compound  symmetry  case  experiment  method  remark  result
ordered Ta1.5Nb0.5O5  P1  -  -  DD-RSH-CAM  -  calculated band gap 5.17 eV
Mo3W4  I4/mmm  -  -  DFT-r2SCAN  -  unscreened plasma energy of free electrons 7.39 eV; lowest plasmon 10.65 eV; sunlight absorbed by an opaque piece 36 %; daylight through a 10 nm film 16 %; width of hyperbolic range 0.00 eV; mean interband ε2 from 800 to 2500 nm 21
(010)-oriented Mo8RhSc15O48 surface  Fmm2  -  -  DFT-r2SCAN  may be polar  surface energy 1.01 J/m²
a-(Zr0.92Hf0.08)O2  -  -  -  r2SCAN+rVV10  a learned potential made the glass  mean Born charge (Hf) 5.08 e; mean Born charge (O) -2.59 e; mean Born charge (Zr) 5.18 e
Ti2TeS2  P2_1/m  -  -  DFT-r2SCAN  -  magnetic moment 0.00 μB per atom
Ga0.3125In0.6875As–Al0.3125Ga0.6875P0.375Sb0.625 heterointerface on a (001) InP substrate  -  -  -  HSE06+SOC  -  hole barrier from the first layer into the second -0.197 eV; calculated second layer's gap 1.241 eV
Pt2HfMgSb2  I-42d  electrons  -  r2SCAN+SOC  The undoped crystal's own electrons and holes change the coefficient by 10 μV/K or more up to 10¹⁸ per cm³ at 300 K, up to 10¹⁹ at 600 K and up to 10²⁰ at 900 K, and the second set's often at heavier doping and lower temperature too. Those values, of which some even have their sign reversed, hang on the gap, and on giving electrons and holes the same relaxation time. HSE06 gives these bands a gap of 0.07 eV  Seebeck coefficient at 300 K (doping 1e+18 per cm³) -92 μV/K; Seebeck coefficient at 300 K (doping 1e+19 per cm³) -85 μV/K; Seebeck coefficient at 300 K (doping 1e+20 per cm³) -45 μV/K
Ga3Sr2Si  P-6m2  -  -  DFT-r2SCAN  -  mean Bader charge (Sr) 1.37 e; mean Bader charge (Ga) -0.62 e; mean Bader charge (Si) -0.88 e
Al3MnSr  Pm-3m  -  -  DFT-r2SCAN  With all its spins parallel, the crystal lies 146 meV per spin above this order in r2SCAN, which is far less than in the model. So its spins don't follow the model, and none of these values can be relied on  Neel temperature 980 K; mean field temperature 1320 K; Curie Weiss temperature -1060 K; magnon bandwidth 546 meV; fastest magnon speed 220 km/s
CoZnMg14O16  P4/mmm  -  -  r2SCAN+U  -  mean Bader charge (Mg) 1.74 e; mean Bader charge (Zn) 1.30 e; mean Bader charge (Co) 1.32 e; mean Bader charge (O) -1.69 e
GaTe  R-3m  -0.75% uniaxial strain along [11-20]  unstrained GaTe (monoclinic, C2/m): density 5.44 g/cm³  r2SCAN+D3(BJ)  -  lattice constant c 25.33 Å; density 5.404 g/cm³; mean distance to the nearest neighbour 2.538 Å; shortest distance from Te to its first shell of neighbours 2.661 Å; longest distance from Te to its first shell of neighbours 2.667 Å; mean transverse strain 0.153 %
Pb2Cu7(AsO4)6  P-1  -  -  r2SCAN shifted to the HSE06 gap  -  refractive index at long wavelengths 1.95; electronic permittivity 3.79; refractive index at 589 nm 2.00; birefringence at long wavelengths 0.090; birefringence at 589 nm 0.108; Abbe number 21
mercury selenide (HgSe)  P3_221  +0.8% uniaxial strain along [1-100]  unstrained HgSe (zincblende, F-43m): density 8.24 g/cm³  DFT-HSE06  -  lattice constant a 4.550 Å; lattice constant c 9.922 Å; density 7.871 g/cm³; mean distance to the nearest neighbour 2.492 Å; shortest distance from Hg to its first shell of neighbours 2.491 Å; longest distance from Hg to its first shell of neighbours 2.494 Å
Zn3PdLa  Cmcm  -  -  DFT-r2SCAN  -  electrons per atom (filled shells, La 5d) 2.6; band centre from the Fermi level (filled shells, La 5d) -2.17 eV; electrons per atom (filled shells, La 4f) 0.2; band centre from the Fermi level (filled shells, La 4f) -1.70 eV; electrons per atom (filled shells, Pd 4d) 9.4; band centre from the Fermi level (filled shells, Pd 4d) -3.32 eV
CeRb2I6  P2_1/c  -  -  r2SCAN+rVV10  -  energy above hull 20 meV/atom; cohesive energy 3.16 eV/atom; density 4.44 g/cm³; formation energy with spin-orbit coupling -1.514 eV/atom
AgPdLa2As2O2  P-4m2  -  -  DFT-r2SCAN  -  colour CIELAB (L*) 60; colour CIELAB (a*) -4; colour CIELAB (b*) -8; colour CIELAB (C*) 9
rock-salt lead selenide  -  -  volume 28.71 Å³/atom (diffraction)  DFT-HSE06  -  volume 29.4 Å³ per atom
ZrAgRbTe2S  P2_1/m  -  -  r2SCAN+rVV10  -  formation energy -1.15 eV per atom
(100)-oriented MnFe2GeN surface  I4/mcm  7.7 Å film  -  vdW-DF2  not the ground state  work function 4.54 eV
CaTl3Na3Cl8  R-3m  -  -  r2SCAN+rVV10  -  field gradient Vzz (Na) 0.161 ×10²¹ V/m²; field gradient's asymmetry (Na) 0.35; quadrupole coupling size (Na) 0.404 MHz; highest NQR line (Na) 0.206 MHz; field gradient Vzz (Tl) -7.78 ×10²¹ V/m²; field gradient's asymmetry (Tl) 0.11
tungsten sulfoselenide (WSeS)  P-6m2  sulfur antisite on the tungsten site (S_{W}), site 1d at 1/3 2/3 0.5, in the growth that favours it most  -  r2SCAN+rVV10 with HSE06 band edges  -  formation energy with Fermi level at valence band top (charge +1) 3.80 eV; formation energy with Fermi level at valence band top (charge 0) 3.79 eV; formation energy with Fermi level at valence band top (charge -1) 4.78 eV; formation energy with Fermi level at valence band top (charge -2) 6.26 eV
Rh6InAl4Sn  Pmmm  -  -  DFT-r2SCAN  -  shear modulus 88 GPa; Young's modulus 230 GPa
Cs2CaF4  I4/mmm  neutral F vacancy, site 4e at 0 0 0.15, F-rich  -  DFT-r2SCAN  -  unrelaxed formation energy 6.58 eV; change of net moment 1 μB
GeVTe3  P-1  -  -  r2SCAN+rVV10  -  elastic constant (C11) 79.5 GPa; elastic constant (C12) 26.3 GPa; elastic constant (C13) 10.0 GPa; elastic constant (C22) 94.2 GPa; elastic constant (C23) 14.4 GPa